{"formula": "YScO3", "sg": "R-3, No. 148", "xc": "r2SCAN", "volume [Å3/atom]": 13}
{"formula": "Ti5Ru4Ga", "sg": "P4/mmm, No. 123", "xc": "r2SCAN", "volume [Å3/atom]": 15}
{"formula": "Sn3S2I2", "sg": "C2/m, No. 12", "xc": "rVV10", "volume [Å3/atom]": 34}
{"formula": "Cd4MgHgSe4Te2", "sg": "Pmn21", "case": "2 + 2 superlattice", "xc": "PBEsol+D3", "volume [Å3/atom]": 29}
{"formula": "Zn2SnS4", "sg": "I-4, No. 82", "xc": "r2SCANh", "volume [Å3/atom]": 22}
{"formula": "TaSn2", "sg": "Fddd", "xc": "r2SCAN+D3(BJ)-ATM", "volume [Å3/atom]": 22, "experiment": "volume = 22.04 Å³/atom (diffraction)"}
{"formula": "NpSi3", "sg": "P4/mmm, No. 123", "xc": "PBEsol", "volume [Å3/atom]": 16}
{"formula": "Zr2N2Te", "sg": "P63/mmc, No. 194", "xc": "HSE06", "volume [Å3/atom]": 16}
{"formula": "KH2Te", "sg": "Cmcm, No. 63", "xc": "r2SCAN", "volume [Å3/atom]": 24}
{"formula": "LuNiAl2", "sg": "Cmcm, No. 63", "xc": "r2SCAN", "volume [Å3/atom]": 17}
{"formula": "KAg2SbS4", "sg": "I-42m, No. 121", "xc": "r2SCAN+rVV10", "volume [Å3/atom]": 25, "experiment": "volume = 25.01 Å³/atom (diffraction)"}
{"formula": "BaRh2As", "sg": "R-3m, No. 166", "xc": "MACE-MPA-0 (machine-learned potential)", "volume [Å3/atom]": 23}
{"formula": "NbRu3", "sg": "I4/mmm, No. 139", "xc": "r2SCAN", "volume [Å3/atom]": 15}
{"formula": "NiAlGe", "sg": "F-43m, No. 216", "xc": "r2SCAN", "volume [Å3/atom]": 15}
{"formula": "Zr2NiGe", "sg": "P21/m, No. 11", "xc": "r2SCAN", "volume [Å3/atom]": 18}
{"formula": "CaMgPtGa", "sg": "Cmc21", "xc": "r2SCAN", "volume [Å3/atom]": 21}
{"formula": "TaNbB3", "sg": "C2/m, No. 12", "case": "2 + 2 superlattice", "xc": "PBEsol", "volume [Å3/atom]": 10}
{"formula": "La2Au2CuPt3", "sg": "Cm, No. 8", "case": "+1.2% biaxial strain in the (001) plane", "xc": "r2SCAN", "volume [Å3/atom]": 21}
{"formula": "NaSc2S3", "sg": "P-3m1", "xc": "r2SCAN+rVV10", "volume [Å3/atom]": 19}
{"formula": "Cu4ZnS3", "sg": "C2, No. 5", "xc": "r2SCAN", "volume [Å3/atom]": 16}
{"formula": "In5GaP4Sb2", "sg": "C222, No. 21", "case": "+0.5% uniaxial strain along [010]", "xc": "HSE06", "volume [Å3/atom]": 28}
{"formula": "PAt3O4", "sg": "P4/n, No. 85", "xc": "r2SCAN+rVV10", "volume [Å3/atom]": 24}
{"formula": "Rb2TlInO4", "sg": "P2/m, No. 10", "xc": "MACE-MPA-0 (machine-learned potential)", "volume [Å3/atom]": 17}
{"formula": "TlIrCrO6", "sg": "P312", "xc": "SOGGA", "remark": "doubtful", "volume [Å3/atom]": 12}
{"formula": "RbYbBr3", "sg": "Pm-3m, No. 221", "xc": "PBEsol", "volume [Å3/atom]": 34}
{"formula": "Rh2WO7", "sg": "P21/c, No. 14", "xc": "r2SCAN+rVV10", "volume [Å3/atom]": 11}
{"formula": "NaCl-type BaO", "xc": "PBEsol", "volume [Å3/atom]": 21}
{"formula": "RuCo2IrRh2Al6", "sg": "Pmm2, No. 25", "xc": "HSEsol", "volume [Å3/atom]": 12}
{"formula": "Al3B2As5", "sg": "Imm2, No. 44", "case": "-3% biaxial strain in the (100) plane", "xc": "PET-MAD-S 1.6+D3(BJ) (machine-learned potential)", "volume [Å3/atom]": 18}
{"formula": "RbTlTe", "sg": "R3m", "xc": "vdW-DF-C09", "volume [Å3/atom]": 42}
{"formula": "C14H12CuN4O4", "sg": "C2/c, No. 15", "xc": "r2SCAN+rVV10", "volume [Å3/atom]": 10}
{"formula": "Ga4SbAs3", "sg": "Cm, No. 8", "case": "+1.5% uniaxial strain along [001]", "xc": "MACE-MPA-0 (machine-learned potential)", "volume [Å3/atom]": 25}